DFT results

Calculations on C10H10Cl2N2 in P-1 with r²SCAN+rVV10 yield a distance to the next valence band of 0.01 eV.

With r2SCAN, we obtain for Sn3Ga2Y3 in Cmcm a mean Bader charge (Y) of 1.55 e, a mean Bader charge (Ga) of -0.79 e and a mean Bader charge (Sn) of -1.02 e.

Calculations on Al3ScN4 in Amm2 (-1% equibiaxial strain in (010)) with PBEsol yield a theoretical smallest direct gap of 3.123 eV.

Calculations on silver subfluoride (10-10) on yttrium monoselenide (100) with r²SCAN+rVV10 yield a work of separation of 2.75 J/m², a shortest distance across of 2.17 Å and a contact potential of 2.31 eV.

Calculations on RhVTa in Amm2 with r2SCAN yield an absorption of a small sphere in water (400 to 700 nm) of 9.7 μm²/μm³ and an absorption of a small sphere in water (700 to 1350 nm) of 3.4 μm²/μm³.

With r²SCAN with HSE06 band edges, we obtain for a Mg antisite on the Al site (Mg(Al)) in calcium ferrite-type Al2MgO4 in Pnma (4c position, (x, y, z) = (0.06, 0.25, 0.38), growth chemical potentials minimizing the defect's E_form) (remark: further charges may be stable) a formation energy with Fermi level in mid gap of -0.56 eV.

In the lab, Sn (Fd-3m) shows a volume of 34.19 Å³/atom (diffraction). Calculations on α-Sn with PBEsol yield a volume of 34.8 Å³ per atom.

With r2SCAN, we obtain for Ag4SrAs2 in R-3m a reflectance (450 nm) of 44 %, a reflectance (550 nm) of 49 %, a reflectance (633 nm) of 49 % and a reflectance (650 nm) of 49 %.

Calculations on LiZrCO7P in P2_1 with r²SCAN shifted to the HSE06 gap yield a refractive index at 589 nm (along b) of 1.57, a refractive index at 589 nm (perpendicular to the bc plane) of 1.59 and a refractive index at 589 nm (along c) of 1.61.

Calculations on BeTi3B4C in P-6m2 with a learned potential, on a structure that the potential relaxed and DFT didn't yield a volume by a learned potential, on a structure that it relaxed and DFT didn't of 8.49 Å³ per atom, a formation energy by a learned potential, on a structure that it relaxed and DFT didn't of -0.905 eV per atom and an energy above rivals by a learned potential, on a structure that it relaxed and DFT didn't of 7 meV per atom.

With r²SCAN + spin-orbit coupling, we obtain for holes in LiPF6 in R-3 (remark: The holes are so heavy that they may hop rather than move in bands, which the calculation assumes) a Seebeck coefficient at 300 K (doping 1e+18 per cm³) of 913 μV/K, a Seebeck coefficient at 300 K (doping 1e+19 per cm³) of 714 μV/K, a Seebeck coefficient at 300 K (doping 1e+20 per cm³) of 516 μV/K and a Seebeck coefficient at 300 K (doping 1e+21 per cm³) of 316 μV/K.

With r2SCAN, we obtain for SrZnGe3 in I4mm a quadrupole coupling size (Zn) of 4.01 MHz and a highest NQR line (Zn) of 1.20 MHz.

With GW (G₀W₀@r²SCAN), we obtain for MoWO6 in R3m a theoretical band gap of 3.56 eV.

Calculations on Im-3m Nb(100) on R-3c InF3(11-20) with r²SCAN+rVV10 with HSE06 band edges (remark: this method failed a lab check: a barrier's change between two metals on one substrate) yield an electron barrier of 0.163 eV and a hole barrier of 6.27 eV.

With r2SCAN, we obtain for Cu6BaGe2 in P4/mmm a colour CIELAB (L*) of 82, a colour CIELAB (a*) of -2, a colour CIELAB (b*) of 5 and a colour CIELAB (C*) of 5.

Calculations on LaSrF5 in C2/c with BLYP yield a theoretical smallest direct gap of 6.647 eV.

With r²SCAN+U, we obtain for ZnCoTi(PO4)3 in R3c (at 300 K) a lattice thermal conductivity (a) of 1.9 W/(m K), a lattice thermal conductivity (b) of 1.9 W/(m K) and a lattice thermal conductivity (c) of 1.7 W/(m K).

Calculations on GaSc2Y in Cmcm with r2SCAN yield a site moments (Y) of 0.27 μB, a site moments (Sc) of 0.39 μB and a site moments (Ga) of -0.05 μB.

Calculations on VLiCs2O4 in Cmc2_1 with r2SCAN yield a hole Frohlich coupling of 13.9 and a mean longitudinal polar phonon of 32 meV.

With r2SCAN, we obtain for HfF4 in P2_1/c (absolute temperature 600 K) a lattice thermal conductivity of 2.6 W/(m K), an isotopically pure lattice thermal conductivity of 2.6 W/(m K), a lattice thermal conductivity in 100 nm grains of 2.3 W/(m K), a lattice thermal diffusivity of 0.77 mm²/s, an isochoric heat capacity of 3.33 MJ/(m³ K) and a heat capacity weighted anharmonic linewidth percent of frequency of 5.5.

Calculations on LaMg9Pd3 in C2/m with r2SCAN yield a plasma frequency of 3.63 eV, a rms Fermi velocity of 4.55 ×10⁵ m/s, a resistivity times mean free path of 18.8 ×10⁻¹⁶ Ω m², a lowest plasma frequency of 3.38 eV, a highest plasma frequency of 4.05 eV and a resistivity times mean free path along best axis of 16.3 ×10⁻¹⁶ Ω m².

With r²SCAN+rVV10, we obtain for Bi2OS2 in P4/nmm a vibrational free energy (50 K) of 33 meV/atom, a vibrational free energy (100 K) of 28 meV/atom, a vibrational free energy (200 K) of 7 meV/atom, a vibrational free energy (298 K) of -25 meV/atom, a vibrational free energy (600 K) of -164 meV/atom and a vibrational free energy (1000 K) of -408 meV/atom.

Calculations on AgCaSr in Pnma with r2SCAN yield a field gradient Vzz (Sr) of 2.25 ×10²¹ V/m², a field gradient's asymmetry (Sr) of 0.01, a quadrupole coupling size (Sr) of 16.6 MHz, a highest NQR line (Sr) of 2.77 MHz, a field gradient Vzz (Ca) of 0.76 ×10²¹ V/m² and a field gradient's asymmetry (Ca) of 0.43.

Calculations on SrI2·2H2O in C2/c with HSE06 yield a theoretical band gap of 4.36 eV.